Calculated properties

compound  symmetry  theory  result  measured
AlSnF7 (aluminum tin fluoride)  #74  DFT-r2SCAN  shear modulus 27 GPa; Young's modulus E 66 GPa  -
Sc2SnP (scandium tin phosphide)  #166  DFT-r2SCAN  shear modulus 43.2 GPa; Young's modulus E 110 GPa; Poisson ratio 0.27; theoretical density 4.58 g/cm³; bulk modulus (K) 80.3 GPa; universal anisotropy index A^U 0.65  -
Ti3TaAl2C2 (titanium tantalum aluminum carbide)  #156  DFT-r2SCAN  shear modulus 130 GPa; Young's modulus E 307 GPa  -
Rh-Pt compound RhPt  #123  DFT-r2SCAN  shear modulus 115 GPa; Young's modulus E 303 GPa; Poisson ratio 0.32; theoretical density 17.1 g/cm³; bulk modulus (K) 279 GPa; universal anisotropy index A^U 0.20  -
GaVMoO6 (gallium vanadium molybdenum oxide)  #102  r2SCAN+U  shear modulus 121 GPa; Young's modulus E 312 GPa; Poisson ratio 0.29; theoretical density 5.59 g/cm³; bulk modulus (K) 245 GPa; universal anisotropy index A^U 0.88  -
Ru2Si3 (diruthenium trisilicide)  #60  DFT-r2SCAN  shear modulus 128 GPa; Young's modulus E 321 GPa; Poisson ratio 0.25; theoretical density 6.93 g/cm³; bulk modulus (K) 216 GPa; universal anisotropy index A^U 0.08  density = 6.96 g/cm³ (300 K)
FePd3  R-3m  DFT-r2SCAN  shear modulus 61.3 GPa; Young's modulus E 165 GPa; Poisson ratio 0.35; theoretical density 10.8 g/cm³; bulk modulus (K) 178 GPa; universal anisotropy index A^U 1.0  FePd3 (atomically ordered cubic (Cu3Au type), Pm-3m): bulk modulus = 183 GPa (high-pressure powder neutron diffraction)
Ti-Cu-Ag compound Ti2CuAg  #99  DFT-r2SCAN  shear modulus 59.6 GPa; Young's modulus E 156 GPa; Poisson ratio 0.31; theoretical density 7.17 g/cm³; bulk modulus (K) 135 GPa; universal anisotropy index A^U 1.1  -
SrPd2F11 (strontium palladium fluoride)  #140  DFT-r2SCAN  shear modulus 22.0 GPa; Young's modulus E 57.4 GPa; Poisson ratio 0.31; theoretical density 3.99 g/cm³; bulk modulus (K) 47.9 GPa; universal anisotropy index A^U 0.24  -
Nb-In compound Nb5In  #65  DFT-r2SCAN  shear modulus 57.6 GPa; Young's modulus E 155 GPa; Poisson ratio 0.34; theoretical density 8.67 g/cm³; bulk modulus (K) 162 GPa; universal anisotropy index A^U 0.15  -
Ba4SiP4  P42/nmc  r2SCAN+rVV10  shear modulus 21.3 GPa; Young's modulus E 55.1 GPa; Poisson ratio 0.29; theoretical density 4.22 g/cm³; bulk modulus (K) 44.1 GPa; universal anisotropy index A^U 0.68  -
MgSi23 (magnesium silicide)  #223  DFT-r2SCAN  shear modulus 50 GPa; Young's modulus E 124 GPa  -
ZnFeGaO4 (zinc iron gallium oxide)  #74  r2SCAN+U  shear modulus 80.6 GPa; Young's modulus E 212 GPa; Poisson ratio 0.31; theoretical density 5.73 g/cm³; bulk modulus (K) 190 GPa; universal anisotropy index A^U 0.58  -
Ca2InSi (calcium indium silicide)  #11  DFT-r2SCAN  shear modulus 30.5 GPa; Young's modulus E 74.3 GPa; Poisson ratio 0.22; theoretical density 3.36 g/cm³; bulk modulus (K) 43.8 GPa; universal anisotropy index A^U 0.42  -
Ti-Cu-Zn compound Ti5Cu8Zn3  #221  DFT-r2SCAN  shear modulus 36 GPa; Young's modulus E 99 GPa  -
Ca4ScSn3  I4/mcm  DFT-r2SCAN  shear modulus 21.8 GPa; Young's modulus E 55.5 GPa; Poisson ratio 0.27; theoretical density 3.99 g/cm³; bulk modulus (K) 39.7 GPa; universal anisotropy index A^U 0.91  -
Sc5Zr4N10 (scandium zirconium nitride)  #12  DFT-r2SCAN  shear modulus 151 GPa; Young's modulus E 367 GPa  -
Pt-Cu-Au compound Pt2Cu3Au  #123  DFT-r2SCAN  shear modulus 58.2 GPa; Young's modulus E 159 GPa; Poisson ratio 0.36; theoretical density 15.6 g/cm³; bulk modulus (K) 192 GPa; universal anisotropy index A^U 1.6  -
Bi4Ge3O12  I-43d  DFT-r2SCAN  shear modulus 45.3 GPa; Young's modulus E 108 GPa; Poisson ratio 0.19; theoretical density 7.06 g/cm³; bulk modulus (K) 57.4 GPa; universal anisotropy index A^U 0.01  density = 7.13 g/cm³ (cubic)
Li2Sr3Sc2O5Te2  #139  DFT-r2SCAN  shear modulus 47 GPa; Young's modulus E 116 GPa  -
Ta-Nb-Tc compound TaNbTc2  #225  DFT-r2SCAN  shear modulus 132 GPa; Young's modulus E 338 GPa  -
Sc-Mg-Zr compound Sc3MgZr2  #123  DFT-r2SCAN  shear modulus 30.5 GPa; Young's modulus E 78.4 GPa; Poisson ratio 0.29; theoretical density 3.98 g/cm³; bulk modulus (K) 61.2 GPa; universal anisotropy index A^U 1.5  -
Sr2AuBi  Fm-3m  r2SCAN+rVV10  shear modulus 23.5 GPa; Young's modulus E 59.2 GPa; Poisson ratio 0.26; theoretical density 7.80 g/cm³; bulk modulus (K) 40.8 GPa; universal anisotropy index A^U 0.46  -
Co2ZnGe (cobalt zinc germanide)  #225  DFT-r2SCAN  shear modulus 85 GPa; Young's modulus E 221 GPa  -